Computed values

1. ZnBeTe2 (Pmn21), Li on Zn's site, in the growth that favours it most: r2SCAN+rVV10 with HSE06 band edges formation energy with the Fermi level at midgap -0.31 eV
2. R-3m RbLuSe2(11-20) on P41212 TeO2(100): r2SCAN+rVV10 work of separation 0.73 J/m2, shortest interfacial contact distance 2.12 Å, interface dipole -0.02 eV
3. Ni₇Mo (P6̄m2, no. 187): r²SCAN B0 236 GPa
4. IrTiS₄ (P2/m, no. 10): r2SCAN+rVV10 elastic stiffness C11 139 GPa, elastic stiffness C12 20.7 GPa, elastic stiffness C13 32.5 GPa, elastic stiffness C22 190 GPa, elastic stiffness C23 28.0 GPa, elastic stiffness C33 39.0 GPa
5. Sc3InAl2 (P4/mmm): r²SCAN principal EFG component Vzz at the In site -12.5 ×10²¹ V/m², quadrupole asymmetry parameter for indium 0.00, magnitude of e²qQ/h at the In site 233 MHz, highest zero-field quadrupole resonance frequency of the In nuclei 38.9 MHz, principal EFG component Vzz at the Al site -2.42 ×10²¹ V/m², quadrupole asymmetry parameter for aluminum 0.00
6. Ga₁₂Mn (Im3̄, no. 204): r²SCAN (remark: doubtful) heat of formation 0.0 eV per atom
7. CoTa2F12 (P-1): r2SCAN+U+rVV10 magnetization 0.18 T
8. Be₂B₂₄C (C222, no. 21): r²SCAN effective mass of electrons along the crystallographic c axis 0.48 m_0, effective electron mass in the a direction 0.84 m_0, conduction-band effective mass along b 1.4 m_0
9. InGaF6 (R-3): GGA-PBEsol atomic volume 13 Å3/atom
10. Fm3̄m Li₂S (111)/C2/c SrAl₄O₇ (100) interface: r2SCAN+rVV10 work of separation 0.841 J/m2, shortest interfacial contact distance 1.81 Å, interface dipole 0.714 eV
11. Hf₂Ge (I4/mcm, no. 140), -1% biaxial strain in the (001) plane: GGA-PBEsol min. optical phonon freq. at Γ (imag. as negative) 95.99 cm-1
12. PtPdCa₂O₆ (P312, no. 149): HSE06+BSE energy of the first bright exciton 2.562 eV
13. LaFeWO6 (Pc): r2SCAN+U principal EFG component Vzz at the La site -7.82 ×10²¹ V/m², quadrupole asymmetry parameter for lanthanum 0.46, magnitude of e²qQ/h at the La site 38.9 MHz, highest zero-field quadrupole resonance frequency of the La nuclei 8.16 MHz, principal EFG component Vzz at the Fe site -0.22 ×10²¹ V/m², quadrupole asymmetry parameter for iron 0.81
14. Au₂NiMg₈ (C2/m, no. 12): r²SCAN heat of formation -0.3 eV per atom
15. KP3O8 (P-3): r²SCAN atomic volume 12 Å3/atom
16. CaY4Mg5 (P4/mmm): r²SCAN Ca 3d projected DOS at the Fermi level (states/eV per Ca atom) 0.76, Y 4d projected DOS at the Fermi level (states/eV per Y atom) 1.28
17. In₆PtGe₂O₉ (Fm3̄m, no. 225): DD-r2SCANH with spin-orbit coupling excess of the smallest direct bandgap over the fundamental bandgap at the DD-r2SCANH level 0.08 eV
18. Ca2SnO4 (P42/ncm): r²SCAN (remark: has imaginary modes; without LO-TO splitting) ω_max(Γ) 773 cm-1
19. Pd₂La₂Ge (C2/c, no. 15): r²SCAN La 5d orbital occupancy per atom 2.1, occupied La 5d band center relative to the Fermi level -2.51 eV, La 4f orbital occupancy per atom 0.2, occupied La 4f band center relative to the Fermi level -2.07 eV, Pd 4d orbital occupancy per atom 9.2, occupied Pd 4d band center relative to the Fermi level -3.50 eV
20. PbHg2ZnS4 (I-42m), on the lattice of CdHg2ZnS4: PET-OMAD-S (machine-learned potential) (remark: without LO-TO splitting) ω_max(Γ) 335 cm-1
21. Heusler MgNi₂Sb: HSE computed VBM–CBM gap 0.0 eV
22. C₁₄H₁₈BrNOS (P2₁, no. 4): r2SCAN+rVV10 shifted to the HSE06 gap direct absorption onset at α = 1 μm⁻¹ 4.80 eV, computed energy difference ΔE (absorption onset minus band gap) 0.12 eV, direct absorption onset at α = 10 μm⁻¹ 5.03 eV, direct optical absorption coefficient α at λ = 589 nm 0.00 per μm, photovoltaic efficiency limit of a 0.5 μm film from direct optical transitions 0.0 %
23. In₂Cd₂Zn₃S₈ (F222, no. 22): r²SCAN harmonic mean of the directional hole effective masses 0.567 m_0, highest Γ-point phonon frequency of the simulation cell 333.3 cm-1, E_mix (ref. Zn₅In₂S₈ and Cd₅In₂S₈, both I4̄m2) 7.862 meV atom⁻¹
24. Ni5ZnGa2 (Cmmm): r²SCAN modulus of rigidity 86.0 GPa, elastic modulus (E) 224 GPa, Poisson's ratio σ 0.30, volumetric mass density 9.09 g/cc, bulk modulus 188 GPa, universal anisotropy 0.94
25. MnTi₄ (I4/m, no. 87): r²SCAN B0 131 GPa
26. InCuBaF₇ (C2/c, no. 15): r2SCAN+U volumetric mass density 5.25 g/cc, formation energy with respect to competing phases 10 meV atom⁻¹
27. AlCsF₄ (P6̄2m, no. 189), at 300 K: r²SCAN third-order force as a percentage of the second-order force for classical thermal displacements 17, 100 × τ_4ph⁻¹/τ_total⁻¹ for heat-carrying modes 12, percentage contribution of tunneling to thermal conductivity 14
28. CrN (Cmcm, no. 63): r2SCAN with spin–orbit coupling Cr orbital moment for magnetization along the b axis -0.017 μB, orbital moment of Cr for a-axis magnetisation -0.017 μB
29. Mg3MnO4 (Pmmm), -1.6% biaxial strain in the (010) plane: GGA-PBEsol first-shell Mn bond distance (max.) 2.157 Å, out-of-plane strain ε⊥ for the (010) orientation 1.318 %
30. BiPt₈Ca₃ (R3m, no. 160): r²SCAN nearest-neighbour spacing d(Pt–Pt) 2.68 Å, Pt–Bi nearest-neighbor distance 2.97 Å, Ca–Pt nearest-neighbor distance 3.08 Å
31. beta-TeI (C2/m, no. 12): rVV10 atomic volume 40 Å3/atom [experiment: volume 37.97 Å³/atom (diffraction)]
32. RbSr(CO3)F (P-6m2): r2SCAN shifted to the HSE06 gap direct absorption onset at α = 1 μm⁻¹ 7.40 eV, computed energy difference ΔE (absorption onset minus band gap) 1.44 eV, direct absorption onset at α = 10 μm⁻¹ 8.65 eV, direct optical absorption coefficient α at λ = 589 nm 0.00 per μm, photovoltaic efficiency limit of a 0.5 μm film from direct optical transitions 0.0 %